First-principles data

Calculations on Ir2Ni in P-3m1 (+2% strain along [11-20], no Poisson relaxation) with LDA yield a magnetic moment of 0.00 μB per atom.
With HSE06 with spin–orbit coupling, we obtain for p-type carriers in La2NSeF in C2/m a Seebeck coefficient at 300 K (doping 1e+18 per cm³) of 694 μV/K, a Seebeck coefficient at 300 K (doping 1e+19 per cm³) of 495 μV/K, a Seebeck coefficient at 300 K (doping 1e+20 per cm³) of 300 μV/K and a Seebeck coefficient at 300 K (doping 1e+21 per cm³) of 117 μV/K.
With r2SCAN+rVV10, we obtain for BiSb2 in C2/m an interband ε2 (0.5 eV) of 5.6, an interband ε2 (0.75 eV) of 6.3, an interband ε2 (1 eV) of 7.9, an interband ε2 (1.25 eV) of 11, an interband ε2 (1.5 eV) of 18 and an interband ε2 (2 eV) of 28.
Calculations on C_O in bodieite (Bi2(SO4)(TeO3)2) (8f (0.2, 0.39, 0.01), growth conditions giving the lowest defect formation energy) with r2SCAN with HSE06 band edges (remark: further charges may be stable) yield a formation energy with Fermi level at valence band top (charge +4) of -4.32 eV, a formation energy with Fermi level at valence band top (charge +3) of -2.31 eV, a formation energy with Fermi level at valence band top (charge +1) of 2.95 eV, a formation energy with Fermi level at valence band top (charge 0) of 5.66 eV and a formation energy with Fermi level at valence band top (charge -1) of 8.52 eV.
Calculations on EuRuO4 in Pbcn with r2SCAN yield a mean Bader charge (Eu) of 2.12 e, a mean Bader charge (Ru) of 2.14 e and a mean Bader charge (O) of -1.07 e.
Calculations on Se vacancy in Ag2HgGeSeS3 in Cm with r2SCAN with HSE06 band edges (remark: further charges may be stable) yield a zero phonon line (hole capture at charge +1) of 0.84 eV, a relaxation energy (hole capture at charge +1) of 0.63 eV, a mean phonon energy (hole capture at charge +1) of 16 meV, a lower bound on the Huang Rhys factor (hole capture at charge +1) of 38.0 and a classical barrier to nonradiative capture (hole capture at charge +1) of 0.02 eV.
With r2SCAN, we obtain for Ru2CuZn in P4mm a reflectance (450 nm) of 66 %, a reflectance (550 nm) of 65 %, a reflectance (633 nm) of 63 % and a reflectance (650 nm) of 63 %.
With HSE06, we obtain for TiTa2Se6 in C2/m a theoretical band gap with spin-orbit coupling of 0.00 eV.
Calculations on ErCoC2 in Amm2 with r2SCAN yield a unscreened plasma energy of free electrons of 2.34 eV, a least unscreened plasma energy over polarisations of 2.06 eV, a lowest plasmon of 17.93 eV, a sunlight absorbed by an opaque piece of 56 %, a daylight through a 10 nm film of 39 % and a width of hyperbolic range of 0.48 eV.
Calculations on BaAg2S2 in P-3m1 with r2SCAN yield a highest zone-centre vibration of the computed cell of 255.4 cm⁻¹.
With N12, we obtain for Bi3As5Te6 in Pm (+1% biaxial strain in the (001) plane) an energy relative to the unstrained cell of 1.008 meV/atom and a mean in-plane stress, positive in tension of 0.592 GPa.
With r2SCAN, we obtain for MnNiPdPt in Pmmm an interband ε2 (0.5 eV) of 23, an interband ε2 (0.75 eV) of 33, an interband ε2 (1 eV) of 36, an interband ε2 (1.25 eV) of 29, an interband ε2 (1.5 eV) of 23 and an interband ε2 (2 eV) of 23.
Calculations on Na3InAs2 in P21/c with r2SCAN yield an energy above hull of 0.0 meV/atom, a cohesive energy of 2.49 eV/atom and a density of 3.89 g/cm³.
Calculations on Y2Cu2Al3 in C2/m with r2SCAN yield a states at the Fermi level of 0.41 per eV per atom.
Calculations on LaRuCuGa2 in P4/nmm with r2SCAN (remark: metallic, and in good metals electrons carry most of the heat) yield a bulk over shear modulus of 2.82, a longitudinal sound speed of 4.18 km/s, a transverse sound speed of 2.05 km/s, a mean sound speed of 2.30 km/s, a Debye temperature of 258 K and a minimum lattice thermal conductivity of 0.65 W/(m K).
With PBEsol, we obtain for the (110) surface of Hf2Pd3Ag in P4mm (4.8 Å film) a work function of 4.24 eV.
Calculations on C8H10N2OS in P-1 with r2SCAN+rVV10 yield an electrons per atom (filled shells, N 2p) of 3.9, a band centre from the valence band top (filled shells, N 2p) of -6.15 eV, an electrons per atom (filled shells, S 3p) of 4.5 and a band centre from the valence band top (filled shells, S 3p) of -1.46 eV.
Calculations on Cu3GeO4 in Pmn21 with r2SCAN+U yield a magnetisation of 0.13 T and a spin polarisation at Fermi level of -100 %.
Calculations on Zr5Rh3 in P63/mcm with r2SCAN yield a unscreened plasma energy of free electrons of 2.84 eV, a least unscreened plasma energy over polarisations of 2.17 eV, a lowest plasmon of 11.93 eV, a plasmonic quality −ε1/ε2 at 633 nm of 0.16, a sunlight absorbed by an opaque piece of 39 % and a daylight through a 10 nm film of 21 %.
With r2SCAN, we obtain for LaNiRhGaAs in P4/nmm a mean Bader charge (La) of 1.58 e, a mean Bader charge (Ni) of -0.09 e, a mean Bader charge (Rh) of -1.04 e, a mean Bader charge (Ga) of 0.27 e and a mean Bader charge (As) of -0.73 e.
With r2SCAN, we obtain for Heusler Rh2CuSn in Fm-3m a vibrational free energy (50 K) of 29 meV/atom, a vibrational free energy (100 K) of 25 meV/atom, a vibrational free energy (200 K) of 6 meV/atom, a vibrational free energy (298 K) of -24 meV/atom, a vibrational free energy (600 K) of -159 meV/atom and a vibrational free energy (1000 K) of -399 meV/atom.
Calculations on Mo(110) deposited on rock salt-structured TiN(110) with r2SCAN+rVV10 yield a work of separation of 3.85 J/m², a work of adhesion (at most twice the metal's surface energy) of 3.85 J/m², a contact angle of 81.7 degrees and a spacing of 1.96 Å.
With r2SCAN, we obtain for Na2WO4 in Fd-3m a formation energy of -2.34 eV per atom. In experiments on it, the formation enthalpy is -1542 kJ/mol (298 K, Kubaschewski's thermochemical tables).
Calculations on a (001) slab of Sc16Al47Si in I4/mmm with r2SCAN yield a surface energy of 1.39 J/m².
With r2SCAN+rVV10 with HSE06 band edges, we obtain for As_S in molybdenite (MoS2) in P63/mmc (under the most favorable growth conditions for the defect) a formation energy with Fermi level in mid gap of 0.32 eV.
With r2SCAN, we obtain for MnCo in Pm-3m a largest atomic moment of 3.02 μB, a magnetisation of 2.05 T, a size of the spin polarisation at Fermi level of 85 % and a lead of parallel spins over the best other order of 48 meV per magnetic atom.
Calculations on Ir3AsP in I4/mmm with r2SCAN yield a shear modulus of 46 GPa and a Young's modulus of 124 GPa.
With r2SCAN, we obtain for YPd2Ga3 in P6/mmm a magnetic moment of 0.00 μB per atom.
Calculations on the (10-10) surface of ZrRuSi in P-62m (ending in Zr over Si) with r2SCAN yield a tensile surface stress averaged over directions of 4.0 N/m.
Calculations on TiCoIrAl in P4222 with N12 yield a magnetic moment of 0.24 μB per atom.
With HSE06, we obtain for the P_Si–Si_i center in diamond cubic Si in Fd-3m (remark: P_Si–Si_i(+1) has rearranged away from the named sites; shallow levels aren't counted) a highest stable charge of 1 e.
Calculations on W3Te4 in R-3 with r2SCAN+rVV10 yield a mean Bader basin volume (W) of 15.8 Å³ and a mean Bader basin volume (Te) of 33.1 Å³.